Calculated properties

| compound | symmetry | experimental value | method | remark | result |
|---|---|---|---|---|---|
| InLiPtTi | No. 216 | - | DFT-HSE06 | - | calculated Eg (direct) 1.95 eV |
| Ba2Cu5LaS6 | No. 12 | - | DFT-HSE06 | - | calculated Eg (direct) 2.02 eV; calculated band gap with SOC 1.79 eV |
| AtO2U | No. 63 | - | DFT-HSE06 | - | calculated Eg (direct) 1.22 eV |
| CoS5U2 | No. 15 | - | DFT-HSE06 | - | calculated Eg (direct) 0.98 eV |
| CaMgSi | Pnma | band gap 0.26 eV (photoemission) | GW (G0W0 from HSE06) | - | calculated Eg (direct) 0.59 eV; Z_VBM 0.75; spectral weight of the quasiparticle peak at the CBM 0.76 |
| CaF5Ni | No. 15 | - | r²SCAN+U | - | calculated Eg (direct) 1.82 eV |
| Cu2KS4V | No. 40 | - | DFT-HSE06 | - | calculated Eg (direct) 2.17 eV |
| Sr2Ag2NiO2Se2 | I4/mmm | - | DFT-r2SCAN | - | calculated Eg (direct) 0.86 eV |
| Na2SnS3 | Cmc21 | - | DFT-HSE06 | - | calculated Eg (direct) 3.04 eV |
| CuGaMg2S4 | No. 121 | - | DFT-HSE06 | - | calculated Eg (direct) 2.96 eV; calculated band gap with SOC 2.95 eV |
| La2O2Po | No. 139 | - | DFT-HSE06 | - | calculated Eg (direct) 2.59 eV; calculated band gap with SOC 1.73 eV; calculated direct band gap with SOC 1.85 eV |
| As2K2Se6U | No. 2 | - | DFT-HSE06 | - | calculated Eg (direct) 2.30 eV |
| Er2Mo3O10(SeO3)2·H2O | No. 11 | - | DFT-r2SCAN | 4f levels left out | calculated Eg (direct) 1.73 eV |
| Cs3HTe | No. 221 | - | DFT-HSE06 | - | calculated Eg (direct) 3.18 eV; calculated band gap with SOC 2.94 eV; calculated direct band gap with SOC 2.94 eV |
| F3Mn2O | No. 63 | - | DFT-HSE06 | - | calculated Eg (direct) 1.69 eV |
| Cl5Fr2NbO | No. 107 | - | DFT-HSE06 | - | calculated Eg (direct) 3.43 eV; calculated band gap with SOC 3.27 eV; calculated direct band gap with SOC 3.35 eV |